We ran DFT-PBE on the (11-20) surface of Co2PtNi2 in R3m (6.4 Å film) and found that its density of states within about 0.2 eV of the Fermi level is 1.373 states/eV per atom, its spin polarisation near the Fermi level is -70.61 % and its largest spin moment on one atom is 1.961 μB.
When Pd5Ca in #191 is calculated with WC, the density of states within about 0.2 eV of the Fermi level is 0.876 states/eV per atom.
When B2 WMo in Pm-3m is calculated with DFT-r2SCAN, the density of states within about 0.2 eV of the Fermi level is 0.485 states/eV per atom, the Drude plasma energy (mean over directions) is 7.337 eV and the resistivity times mean free path, ρλ (mean over directions) is 7.543 10⁻¹⁶ Ω m².
When CoV3 in #223 is calculated with BLYP, the density of states within about 0.2 eV of the Fermi level is 0.899 states/eV per atom.
In the lab, unstrained Pt (Fm-3m) shows a plasma energy of 5.1 eV and a plasma energy of 5.15 eV (Drude fit by eye to infrared optical constants). In the lab, unstrained Pt (fcc, Fm-3m) shows a plasma energy of 5.15 eV (optical). When Pt (ε_biax = +3% in the (001) plane, all other strains zero) is calculated with DFT (LDA), the density of states within about 0.2 eV of the Fermi level is 1.937 states/eV per atom, the mean Fermi velocity is 3.949 10⁵ m/s, the Drude plasma energy (mean over directions) is 8.354 eV, the Drude plasma energy (in the basal plane) is 8.339 eV, the Drude plasma energy (along c) is 8.383 eV and the resistivity times mean free path, ρλ (mean over directions) is 3.626 10⁻¹⁶ Ω m².
When NiAs-type PdTe (+1.5% biaxial strain parallel to (0001)) is calculated with DFT (LDA), the density of states within about 0.2 eV of the Fermi level is 0.509 states/eV per atom, the mean Fermi velocity is 5.900 10⁵ m/s, the energy relative to the unstrained cell is 5.234 meV/atom and the mean in-plane stress, positive in tension is 2.809 GPa.
We ran DFT-r2SCAN on Ti2AlB in P63/mmc and found that its density of states within about 0.2 eV of the Fermi level is 0.585 states/eV per atom, its shear modulus (Hill average) is 81.34 GPa, its Young's modulus (Hill average) is 198.1 GPa, its elastic constant C11 is 220.1 GPa, its elastic constant C12 is 76.42 GPa and its elastic constant C13 is 55.91 GPa.
When AuAgIn in F-43m is calculated with DFT-PBEsol, the density of states within about 0.2 eV of the Fermi level is 0.390 states/eV per atom, the mean Fermi velocity is 11.27 10⁵ m/s, the shear modulus (Hill average) is 1.68 GPa, the Young's modulus (Hill average) is 5.01 GPa, the elastic constant C11 is 90.64 GPa and the elastic constant C12 is 87.82 GPa.
We ran DFT (LDA) on Be in #194 (remark: doubtful) and found that its density of states within about 0.2 eV of the Fermi level is 0.059 states/eV per atom.
We ran DFT-PBE on WVO4 in Cmmm and found that its density of states within about 0.2 eV of the Fermi level is 0.442 states/eV per atom, its spin polarisation near the Fermi level is 58.92 %, its shear modulus (Hill average) is 111.4 GPa, its Young's modulus (Hill average) is 285.6 GPa and its largest spin moment on one atom is 1.674 μB.
When AuLuGe in #186 (external pressure of 12 GPa) is calculated with DFT-PBEsol, the density of states within about 0.2 eV of the Fermi level is 0.151 states/eV per atom, the Drude plasma energy (mean over directions) is 2.028 eV, the Drude plasma energy (in the basal plane) is 2.228 eV, the Drude plasma energy (along c) is 1.551 eV, the resistivity times mean free path, ρλ (mean over directions) is 61.95 10⁻¹⁶ Ω m² and the resistivity times mean free path, ρλ (in the basal plane) is 55.64 10⁻¹⁶ Ω m².
We ran RPBE on Ta in Im-3m and found that its density of states within about 0.2 eV of the Fermi level is 1.296 states/eV per atom and its mean Fermi velocity is 6.130 10⁵ m/s.